Computed values

Experiment gives HgO (Pnma) a volume of 16.07 Å³/atom (diffraction). We ran r2SCAN+D4 on montroydite (HgO) (Pnma) and found that its volume is 16 Å³ per atom.
When Cs2WO4 (Pnma) is calculated with DFT-r2SCAN, the bulk over shear modulus is 3.55, the longitudinal sound speed is 2.39 km/s, the transverse sound speed is 1.08 km/s, the mean sound speed is 1.22 km/s, the Debye temperature is 127 K and the minimum lattice thermal conductivity is 0.31 W/(m K).
When Cs2NaSbBr6 (Fm-3m) is calculated with r2SCAN+rVV10, the density is 4.16 g/cm³, the energy above competing phases is 14 meV/atom and the cohesive energy is 2.92 eV/atom.
When In2AlMoO6 (R3) is calculated with r2SCAN+U, the quadrupole coupling size (Mo) is 0.195 MHz and the highest NQR line (Mo) is 0.058 MHz.
When AgInS2 (Pna21) (temperature: 600, bands: hse06, carriers: electrons, doping: 19) is calculated with AMSET without the carriers' screening of phonons (r2SCAN's bands fitted to HSE06's, with spin-orbit coupling), the Seebeck coefficient with 10¹⁹ electrons per cm³ at 600 K by AMSET is -176 μV/K, the peak power factor with electrons at 600 K by AMSET is 4.1 μW/(cm K²), the peak power factor with electrons at 600 K by AMSET along the best axis is 4.5 μW/(cm K²), the ratio of the best axis's peak power factor with electrons at 600 K by AMSET to the worst axis's at that doping is 1.2 and the peak figure of merit with electrons at 600 K for an assumed lattice is 0.21.
We ran DFT-r2SCAN on TaVIr2 (P4/mmm) and found that its net magnetic moment is 0.0 μB per atom.
When Zr7As2P2 (Imm2) is calculated with DFT-r2SCAN, the mean Bader basin volume (Zr) is 17.1 Å³, the mean Bader basin volume (As) is 24.9 Å³ and the mean Bader basin volume (P) is 22.7 Å³.
We ran r2SCAN+rVV10 on InBi (P63mc) and found that its bulk modulus is 38 GPa.
When Sr2Ca(BO3)2 (C2/m) is calculated with an estimate of Ce³⁺'s light (PBEsol ΔSCF and a learned potential's force constants, scaled to measurement), the estimated energy of Ce³⁺'s 5d-4f emission is 2.38 eV.
We ran r2SCAN+rVV10 on Y4AgBiS8 (R3m) and found that its mean phonon frequency (Ag) is 67 cm-1, its mean phonon frequency (Y) is 146 cm-1, its mean phonon frequency (Bi) is 82 cm-1 and its mean phonon frequency (S) is 224 cm-1.
We ran rMS-RPBEl on Al5P4Sb (R3m) (remark: doubtful: it includes the strain energy of another functional's geometry) and found that its formation energy is -0.5 eV per atom.
When LaY2SnN (P4/mmm) is calculated with DFT-r2SCAN (remark: metallic, and in good metals electrons carry most of the heat), the bulk over shear modulus is 1.69, the longitudinal sound speed is 4.94 km/s, the transverse sound speed is 2.84 km/s, the mean sound speed is 3.15 km/s, the Debye temperature is 327 K and the minimum lattice thermal conductivity is 0.72 W/(m K).